Ba2Pd3Zn14 intermetallic [R3m] by r2SCAN meta-GGA → atomic volume 17 Å³ per atom
hafnium tungsten titanium carbide (HfWTiC3) [P3m1], lattice fixed to that of HfWVC3 by PW91 → computed E_gap 0.0 eV
LiFe3O6 [R3] by r2SCAN+U → density 4.63 g/cc
KLiO [P4/nmm], temperature: 300 by Boltzmann equation in r2SCAN → r2SCAN direction-averaged lattice thermal conductivity κL at room temperature 3.7 W/(m·K)
SrMg2 intermetallic [Fd-3m] by r2SCAN meta-GGA → atomic volume 31 Å³ per atom [lab value: SrMg2 (P63/mmc): volume 31.40 Å³/atom (diffraction)]
MnThN2 [P3121] by r2SCAN meta-GGA → computed minimum direct energy gap 1.04 eV
CaPb2O5 [C2/c] by r2SCAN+rVV10 → magnetic moment 0.0 μ_B/atom
lithium manganese oxide (Li5Mn3O8) [P2/m] by r2SCAN+U → computed E_gap 0.8 eV